Comparing methods with experiment: lattice constant a

UAsTe (P4/nmm): lab: 4.167 Å (diffraction) | calculated: PBEsol 4.072 Å
UNiSb2 (P4/nmm): lab: 4.322 Å | calculated: PBEsol 4.298 Å
Sc2Ni12P7 (P-6): lab: 9.013 Å (diffraction); 9.074 Å (295 K, diffraction) | calculated: PBE 8.975 Å; r2SCAN 8.919 Å
TmHg (Pm-3m): lab: 3.632 Å (CsCl type, 298 K) | calculated: PBEsol 3.667 Å; PBE 3.75 Å; LDA 3.614 Å